Calculated properties

HSE06 predicts that Sn2GeSi5 in P3m1, No. 156 has a ΔHf of 0.15 eV/atom.
r2SCAN gives C14 MgCo2 in P63/mmc, No. 194 a (ρλ)_max (worst transport axis) of 8.97 ×10⁻¹⁶ Ω m² and a charge-current spin polarization Pj of 52 %.
HISS+SOC predicts that SrMgZnAl in F-43m, No. 216 (at 1.5 GPa) has an average DOS within approximately ±0.2 eV of the Fermi level of 0.283 states/eV per atom and an average Fermi velocity of 10.01 10⁵ m/s.
r2SCAN gives SrPt2Zn in R-3m, No. 166 (remark: metallic, and in good metals electrons carry most of the heat) a B/G of 2.35, a longitudinal sound velocity of 3.96 km s⁻¹, a transverse elastic wave velocity vt of 2.06 km s⁻¹, a vm of 2.31 km s⁻¹, a characteristic Debye temperature Θ of 258 K and a minimum lattice thermal conductivity κ_min of 0.63 W/(m K).
PET-OMat-S (machine-learned potential) gives LaMnSbO6 in P312, No. 149 (+2% biaxial strain in the (0001) plane) an elastic strain energy of 8.609 meV per atom and a mean biaxial stress (tension positive) of 4.986 GPa.
r2SCAN predicts that Cs3Li2GaMo4O16 in I-42d, No. 122 has a magnitude of e²qQ/h at the Ga site of 4.13 MHz, a highest NQR transition frequency for Ga of 2.06 MHz, an electric field gradient Vzz at Mo of 2.21 ×10²¹ V/m², a (Vxx − Vyy)/Vzz at the Mo site of 0.70, a magnitude of e²qQ/h at the Mo site of 1.17 MHz and a highest NQR transition frequency for Mo of 0.326 MHz.
r2SCAN predicts that SrPd in Cmcm, No. 63 has a resistivity temperature coefficient α at 300 K of 0.34 % per K, an electrical resistivity at 77 K of 5.8 uOhm cm, a resistivity of a 8 nm nanowire along the most favorable of the three axes at 300 K of 63 uOhm cm, an electronic mean free path λ at T = 300 K weighted by contribution to the current of 32 nm, a Drude lifetime τD at T = 300 K of 48 fs and an electronic part of the thermal conductivity at 300 K derived from the electrical resistivity via the W–F law of 27 W/(m K).
r2SCAN gives Ag2Au8Sn in C2/m, No. 12 (remark: metallic, and in good metals electrons carry most of the heat) a B/G of 6.16, a longitudinal sound velocity of 3.13 km s⁻¹, a transverse elastic wave velocity vt of 1.14 km s⁻¹, a vm of 1.30 km s⁻¹, a characteristic Debye temperature Θ of 148 K and a minimum lattice thermal conductivity κ_min of 0.44 W/(m K).
r2SCAN gives Ba2NiAuN in P4/mmm, No. 123 a real dielectric function ε1(633 nm) of -1.6 and an Im(ε) at 633 nm of 6.0.
r2SCAN with HSE06 band edges predicts that N vacancy in MgGeN2 in I-42d has an emission bandwidth at 300 K for hole capture by a center of charge 0 of 0.51 eV.
r2SCAN gives Sr2Ni2Ir in Immm, No. 71 a shear modulus μ of 30.8 GPa, a modulus of elasticity of 79.3 GPa, a Poisson's ratio of 0.29, a density of 7.71 g/cm3, a bulk modulus (K) of 55.1 GPa and a universal elastic anisotropy index of 1.8.
r2SCAN predicts that RbBe4(BO3)3 in Pnma, No. 62 has a pressure coefficient of the band gap dE_g/dP of 159 meV/GPa, a calculated ∂Eg/∂(ln V) of -8.06 eV, a calculated direct band gap deformation potential ∂Eg,dir/∂ln V of -8.70 eV and a bulk modulus (K) of 50.8 GPa.
r2SCAN gives La3ZrSb5 in P63/mcm, No. 193 (remark: doubtful: the cell may not be fully relaxed) a unit cell dimension a of 9.725 Å and a lattice constant c of 6.358 Å. In experiments on it, a = 9.574, c = 6.349 Å (single crystal, 213 K, single-crystal X-ray diffraction at -60 degC).
SevenNet-0 (machine-learned potential) predicts that CsSrH3 in Pm-3m, No. 221 (remark: without LO-TO splitting) has an ω_max(Γ) of 916 cm-1.
r2SCAN+rVV10 with HSE06 band edges predicts that a vacant K site in K5AgO2S in P4/mmm, No. 123 (site 1a at 0 0 0) (remark: further charges may be stable) has a FWHM at 300 K of the luminescence from electron capture by a centre of charge 0 of 0.50 eV.
r2SCAN+SOC gives La substituting for Ta in TaSi2 in P3212 (1 in 9) an average DOS within approximately ±0.4 eV of the Fermi level of 0.270 states/eV per atom.